compound & symmetry & system & measured & theory & remark & calculated E$_g$ [eV] \\
\hline
Nb$_2$CrMn$_3$Ru$_6$ intermetallic & C2/m & - & - & GGA-PBEsol & - & 0.00 \\
monazite-type yttrium(III) phosphate & - & - & YPO4 (I41/amd): optical gap 8.55 eV (powder, 7 K, exciton peak in VUV luminescence excitation spectrum) & r²SCAN+rVV10 & - & 6.41 \\
SrCaY2Se4 & P2/m & - & - & HSE & - & 0.00 \\
RbKNp$_2$Cl$_8$ (rubidium potassium neptunium chloride) & P$\bar{1}$ & - & - & HSE & - & 3.76 \\
Cs$_2$PbCeSe$_4$ (cesium lead cerium selenide) & P2/m & - & - & r²SCAN+rVV10 & - & 0.59 \\
Sr$_3$Zr$_2$O$_7$ (strontium zirconium oxide) & Cmc2$_1$ & - & - & HSE & - & 5.35 \\
La$_2$CSe & P6$_3$/mmc & - & - & HSE12s & - & 0.46 \\
K$_2$AuU$_2$Se$_6$ (potassium gold uranium selenide) & C2/m & - & - & HSE & - & 0.84 \\
K$_2$InBiO (potassium indium bismuth oxide) & P2$_1$/m & - & - & r²SCAN+rVV10 & - & 0.54 \\
K$_3$Bi$_3$Ti$_4$V$_2$O$_{18}$ & P2 & - & - & HSE & - & 3.38 \\
monoclinic aluminum orthoniobate & - & - & - & DD-r²SCANH with spin-orbit coupling & - & 6.28 \\
Ba2Ag(BO3)2 & C2/m & - & - & HSE & - & 1.97 \\
AgCoPO$_4$ & I$\bar{4}$ & - & - & HSE & - & 3.48 \\
Mg$_3$MnO$_4$ (magnesium manganese oxide) & I4/mmm & - & - & HSE & - & 3.72 \\
Ca2HgO2Cl2 & C2/m & - & - & r²SCAN & - & 3.88 \\
cubic barium metatitanate & - & - & band gap 3.41 eV (thermal gap from high-temperature equilibrium conductivity (above 600 C), conductivity minimum vs PO2) & GGA-PBEsol & - & 1.81 \\
Pt$_3$TeS$_3$Se$_2$ & P3m1 & - & - & HSE06+D3(BJ) & - & 0.00 \\
Rb$_2$PuI$_2$Br$_4$ & C2/m & - & - & HSE & - & 1.90 \\
Ca$_4$ZnTe$_5$ (calcium zinc telluride) & R$\bar{3}$m & - & - & GGA-PBEsol & - & 0.88 \\
In$_3$PAs$_2$ & Pm & ordered Pm structure with 44% unlike-atom pairs & In3PAs2 (alloy, F-43m): band gap 0.7 eV (0 K, transmission edge and photoluminescence) & GW (G₀W₀@r²SCAN) & doubtful: the k-mesh, or the interpolation on it, may be too coarse & 0.60 \\
InSe$_3$ (indium selenide) & P1 & - & - & G0W0 with spin-orbit coupling & - & 1.60 \\
Li3Ti4NbO12 & R3 & - & - & HSE & - & 4.41 \\
GaAl$_2$N$_2$P & P3m1 & uniaxial strain ∥ [11$\bar{2}$0]: -0.75% & - & r²SCAN-L & - & 0.00 \\
Ru$_2$Rh$_3$ intermetallic & C2/m & - & - & r²SCAN & - & 0.00 \\